Calculated properties

Task: estimate the r2SCAN result for Mg2Pd4InSn (R-3m).
Answer: colour CIELAB (L*) 77, colour CIELAB (a*) 17, colour CIELAB (b*) 35 and colour CIELAB (C*) 39

Task: estimate the PBEsol result for InGa2Al2P5 (I-4m2) (-1.5% biaxial strain in the (001) plane).
Answer: strain normal to the (001) plane 1.477 %

In the lab, Ni2CuAl (alloy, Pm-3m) shows a formation enthalpy of -155.6 kJ/mol (high-temperature direct reaction calorimetry).
Q: What does RPA@PBEsol give for Ni$_{2}$CuAl (#123) (remark: doubtful: it includes the strain energy of another functional's geometry)?
A: The formation energy is -0.4 eV per atom.

Q: What does r2SCAN + SOC give for FeCo$_{2}$RhN (#123)?
A: The orbital moments (spins along a, N) is 0.003 μB.

Task: estimate the HSE06 result for MgAlCH (#166).
Answer: calculated least direct gap 3.74 eV, density 2.56 g/cm³ and energy above competing phases 38 meV/atom

Task: estimate the r2SCAN + SOC result for free holes in neodymium aluminum oxide (NdAlO$_{3}$) (#167).
Answer: Seebeck coefficient at 600 K (doping 1e+18 per cm³) 812 μV/K, Seebeck coefficient at 600 K (doping 1e+19 per cm³) 614 μV/K, Seebeck coefficient at 600 K (doping 1e+20 per cm³) 416 μV/K and Seebeck coefficient at 600 K (doping 1e+21 per cm³) 224 μV/K

Experiment gives URu2Si2 (I4/mmm) a bulk modulus of 137 GPa (fct, adiabatic, approximate).
Task: estimate the r2SCAN result for URu2Si2 (I4/mmm).
Answer: bulk modulus 168 GPa

Task: estimate the r2SCAN result for Au$_{6}$Ga$_{2}$Sb (#12).
Answer: interband ε2 (0.5 eV) 103, interband ε2 (0.75 eV) 85, interband ε2 (1 eV) 67, interband ε2 (1.25 eV) 54, interband ε2 (1.5 eV) 44 and interband ε2 (2 eV) 21